DFT results

formula; symmetry; case; functional; result; lab value
YHS; P-6m2; temperature: 300, bands: hse06, carriers: holes, doping: 19; AMSET (r²SCAN's bands fitted to HSE06's, with spin-orbit coupling); "hole mobility at 300 K (AMSET) 252 cm²/(V s); AMSET-calculated p-type mobility at 300 K along the axis with the second-highest mobility 345 cm²/(V s); polar optical phonon (POP) fraction of intrinsic hole scattering at 300 K 94 %; polar optical phonon scattering rate of holes in the pure crystal at 300 K 25.0 per ps; μh (p = 10¹⁹ cm⁻³, 300 K, AMSET) 182 cm²/(V s); AMSET electrical conductivity at 300 K for a hole concentration of 10¹⁹ cm⁻³ 292 S/cm"; -
rock-salt tantalum carbide; Fm-3m; (001) plane strained biaxially by +0.8%; GGA-PBEsol; mean atomic volume 11.1 Å3/atom; unstrained TaC (Fm-3m): volume = 11.04 Å³/atom (diffraction)
Li2Sr3Hf8N12; R-3m; wavelength: 633, thickness: 10; r²SCAN; reflectivity difference ΔR between polarisations at λ = 633 nm 25 points; -
germanium-III; -; -; r²SCAN; "density 5.77 g cm⁻³; formation energy ΔEcp relative to the most competing phases 177 meV atom⁻¹; cohesive energy 3.70 eV per atom"; "density = 5.88 g/cm³ (γ, tP12, metastable, decompressed from high pressure); Ge (Fd-3m): cohesive energy = 377 kJ/mol, or 3.91 eV per atom (heat of atomization)"
BaCaAg; Pnma; -; r²SCAN; theoretical electronic band gap 0.00 eV; -
cubic sodium tantalate; -; temperature: 300; PET-OMAD, anharmonic (SCPH), on a structure that the potential relaxed and DFT didn't; "MLIP-based SCPH lowest static phonon frequency of the superlattice at 300 K -34 1/cm; static-limit frequency of the lowest-lying mode that doubles the unit cell, from SCPH at 300 K with a machine-learned force field -34 1/cm; static SCPH frequency of the lowest zone-center optical mode (when polar) at 300 K using an MLIP 116 1/cm; σ^A(300 K) from SCPH using an ML potential 0.31; dynamical stabilization temperature (SCPH, machine-learned potential) 720 K"; -
niobium; -; -; LAK; mean atomic volume 19.3 Å3/atom; volume = 18.07 Å³/atom (diffraction)
copper indium telluride; P-4m2; ultrathin sheet, 2 monolayers; PET-OMat-S+D3(BJ) (machine-learned potential); energy of cleavage 0.51 J/m²; -